Simulation summary

We ran r2SCAN on HfSn (P213, #198) and found that its mass density is 10.99 g cm⁻³, its decomposition energy (negative if stable) is 98 meV atom⁻¹, its atomization energy per atom is 5.11 eV atom⁻¹ and its DOS(E_F) is 0.86 per eV per atom.
We ran r2SCAN on crystalline Nb3TiN4 on amorphous HfO2 with 2 O/nm² between them (remark: a learned potential made the glass) and found that its vacuum work function of the separated metal slab is 5.132 eV and its unrelaxed W_sep is 4.065 J/m^2.
When NiCu4Au5 (P4/mmm, #123) is calculated with r2SCAN, the n(Ni 3d) per atom summed over filled states is 9.0, the Ni 3d-band center vs. E_F (occupied states) is -1.02 eV, the n(Cu 3d) per atom summed over filled states is 9.8, the Cu 3d-band center vs. E_F (occupied states) is -2.51 eV, the n(Au 5d) per atom summed over filled states is 9.7 and the Au 5d-band center vs. E_F (occupied states) is -4.80 eV.
We ran r2SCAN on Mg3FeAl9Si5 (P-62m, #189) and found that its mean atomic volume is 16.4 Å3/atom. Experimentally, it has a volume of 16.80 Å³/atom (diffraction).
We ran r2SCAN+U on YVO3 (P63mc, #186) (remark: the magnetic order is undecided) and found that its maximum local moment m_max is 1.48 Bohr magnetons, its saturation magnetization is 0.00 T and its energy gain of the FM state over the most stable alternative spin configuration is 0.0 meV per magnetic atom. In the lab, YVO3 (distorted perovskite, below 71 K, Pnma) shows an ordered moment of 1.6 μB (for V, neutron scattering).
We ran r2SCAN+rVV10 on KCaAs (P4/nmm) and found that its d_NN(Ca–As) is 2.94 angstrom and its d_NN(K–As) is 3.29 angstrom.
We ran r2SCAN on La2NiAuC (P4/mmm, #123) and found that its average volume of lanthanum atoms by Bader partitioning is 21.9 Å³, its average volume of nickel atoms by Bader partitioning is 17.2 Å³, its average volume of gold atoms by Bader partitioning is 31.0 Å³ and its average volume of carbon atoms by Bader partitioning is 13.7 Å³.
When SrNi3 (Pmmn, #59) is calculated with r2SCAN, the ⟨q_Bader⟩(Sr) is 1.33 e and the ⟨q_Bader⟩(Ni) is -0.44 e.
We ran r2SCAN on CuFeS2 (I-42d) and found that its EFG tensor eigenvalue V_zz for S is 0.65 ×10²¹ V/m², its sulfur electric field gradient (EFG) asymmetry parameter is 0.94, its absolute value of the nuclear quadrupole coupling constant of sulfur is 1.09 MHz and its highest S NQR frequency is 0.622 MHz.
When the (10-1) surface of Al2GeO5 (C2/c) is calculated with r2SCAN, the E_vac − E_VBM is 7.33 eV.
When RuIr3 (I4/mmm, #139) is calculated with PBEsol, the bulk resistivity at room temperature is 5.3 μΩ-cm.
We ran r2SCAN's bands fitted to HSE06's (with spin-orbit coupling) on Sc5Pt2Au3PbSn2Bi2 (Imm2, #44) and found that its E_g of the adopted band structure in HSE06 with spin-orbit interaction is 0.29 eV.